formula	unit cell volume (measured) [Å³]
Na6Mo10O33 (P-1, Z = 1, diffraction)	663
Rb14ZnGe16 (Pmn21, Z = 2, 150 K, diffraction)	2170
RaF2 (C1, Fm-3m, Z = 4)	260
TeH14C4S2N2Cl2 (P-1, 50 atoms per cell, 183 K, diffraction)	614
HfCo2Sn (Fm-3m, Z = 4, polycrystal, powder XRD)	241
Mn2TiO4 (β, cubic spinel, Fd-3m, 56 atoms per cell)	653
CaBrF (P4/nmm, 6 atoms per cell)	121
P2H18C4N2O9 (P-1, 70 atoms per cell, diffraction)	609
CaNb2O6 (Pbcn, Z = 4, powder, X-ray diffraction)	450
CaRh2 (Fd-3m, Z = 8, powder)	427
Ba2CaReO6 (I4/m, Z = 2, diffraction)	291
CaFe3O5 (Cmcm, 36 atoms per cell, diffraction)	382
C6H4ClN (P21/c, Z = 4, 100 K, diffraction)	543
IrTi3 (A15, Pm-3n, 8 atoms per cell)	126
Dy3CuGeSe7 (P63, 24 atoms per cell, 153 K, diffraction)	549
CaMnSb2 (orthorhombic, SrMnSb2-type, Pnma, Z = 4, single crystal)	415
HfV2 (Fd-3m, 24 atoms per cell, diffraction)	403
Cd3Nb (ordered Cu3Au type, Pm-3m, 4 atoms per cell)	75
Tc (hexagonal, P63/mmc, 2 atoms per cell)	29
Ca3Al2(SiO4)3 (grossular, Ia-3d, 160 atoms per cell, synthetic)	1660
MnF2 (rutile type, P42/mnm, 6 atoms per cell)	79
Cs3Tb2Br9 (R-3c, hexagonal axes, Z = 6, diffraction)	3030
Rb2LaNb2ClO7 (P4/mmm, 13 atoms per cell, diffraction)	225
Ce3InN (cubic, Pm-3m, 5 atoms per cell)	129